| formula | space group | functional | emission energy E_em of Mn²⁺ [eV] |
|---|---|---|---|
| NaCaAlF6 | P321 | a hybrid's calculation of manganese's light (HSE06 ΔSCF on r²SCAN+U's structure, scaled to measurement) | 2.447 |
| Ca3Mg3Te2O12 | R3 | a hybrid's calculation of manganese's light (HSE06 ΔSCF on r²SCAN+U's structure, scaled to measurement) | 1.82 |
| Ca3Ga2Hf2SiO12 | I41/acd | a hybrid's calculation of manganese's light (HSE06 ΔSCF on r²SCAN+U's structure, scaled to measurement) | 2.01 |